- Zr4TeSSe6 (Pm): revTPSS calculated bandgap energy 0.00 eV
- tetragonal ordered Cd₀.₅Hg₀.₅S (P4̄m2, no. 115), P = 8 GPa: GLLB-SC calculated bandgap energy 1.23 eV
- trigonal Hf₂PtS₅Se (P3m1, no. 156), uniaxial strain ∥ [11̄00]: -1%: LDA calculated bandgap energy 0.27 eV
- rhombohedral LiO₆Ti₂Y (R3, no. 146), uniaxial strain ∥ [112̄0]: -0.5%: PBEsol0 calculated bandgap energy 5.55 eV
- chalcopyrite As₂CdSi (I4̄2d, no. 122): r2SCAN+rVV10 calculated bandgap energy 1.15 eV; vs measured: band gap 1.6 eV
- rhombohedral Al₇As₆N (R3, no. 146): evGW0@PBEsol calculated bandgap energy 1.85 eV
- triclinic Ge₅Li₄O₁₂ (P1̄, no. 2): HSE06 calculated bandgap energy 5.08 eV
- monoclinic KO₃P (P2₁/c, no. 14): HSE06 calculated bandgap energy 7.04 eV
- monoclinic Al₂Au₈Y (C2/m, no. 12), (110)-oriented surface, film thickness 12.1 Å: r2SCAN calculated bandgap energy 0.00 eV
- orthorhombic AgCu₂Hf₃ (Cmm2, no. 35): PBEsol calculated bandgap energy 0.00 eV
- trigonal Br₆GaRbU (P3̄1c, no. 163): HSE06 calculated bandgap energy 2.62 eV
- Ba2CuS3 (Immm): r2SCAN+rVV10 calculated bandgap energy 0.00 eV
- CsCl-type BaSe: r2SCAN+rVV10 calculated bandgap energy 1.60 eV; vs measured: BaSe (phase not stated): band gap 3.42 eV (2 K, indirect, X-Γ)
- NbRu3RhAl3 (Amm2): r2SCAN calculated bandgap energy 0.00 eV
- trigonal AcO₆ScW (P312, no. 149): r2SCAN calculated bandgap energy 3.77 eV
- hexagonal SeZn: PBEsol calculated bandgap energy 1.29 eV; vs measured: band gap 2.79 eV (hexagonal)
- TaCr4Ga (F-43m): HSE06 calculated bandgap energy 0.00 eV
- 1T-Se₂V, P = 1 GPa: rVV10 calculated bandgap energy 0.00 eV
- tetragonal ordered Mg₀.₂Zn₀.₈Se₀.₄Te₀.₆ (I4̄m2, no. 119), uniaxial strain ∥ [001]: +1.2%: HISS+SOC calculated bandgap energy 2.10 eV
- tetragonal Cu₆Fe₂S₁₂Si₃Zn (I4̄, no. 82): HSE06 calculated bandgap energy 2.50 eV
- triclinic CoHg₈Se₁₂Zn₃ (P1, no. 1): HSE06 calculated bandgap energy 0.76 eV
- TiMn2Te6 (C2/m), +4.5% shear strain between [010] and [001]: rev-vdW-DF2 calculated bandgap energy 0.00 eV
- zircon-type LuVO4 (I41/amd): HSEsol calculated bandgap energy 4.58 eV; vs measured: band gap 3.87 eV (luminescence excitation spectra)
- MgTiRhZn (F-43m): r2SCAN calculated bandgap energy 0.00 eV
- tetragonal CFePtY₂ (P4/mmm, no. 123): HSE06 calculated bandgap energy 0.00 eV
- tetragonal ReTa₄W (P4/mmm, no. 123): HSE06 calculated bandgap energy 0.00 eV
- Ra2PuS6 (P42/nmc): r2SCAN+rVV10 calculated bandgap energy 0.72 eV
- rhombohedral Cu₂NiSr (R3m, no. 160): HSE06 calculated bandgap energy 0.00 eV
- ZrS2 (P63mc): r2SCAN+rVV10 calculated bandgap energy 1.28 eV; vs measured: ZrS2 (C6, P-3m1): band gap 1.68 eV (indirect)
- orthorhombic Bi₂Se₃ (Pnma, no. 62): HSE06+D3 calculated bandgap energy 1.42 eV; vs measured: Bi2Se3 (tetradymite type, R-3m): band gap 0.28 eV
- orthorhombic C₆H₁₀N₂O₄ (Ibam, no. 72), P = 4.5 GPa: HSE06+D3(BJ) calculated bandgap energy 2.27 eV
- YZnTe2 (Amm2): r2SCAN+rVV10 calculated bandgap energy 0.00 eV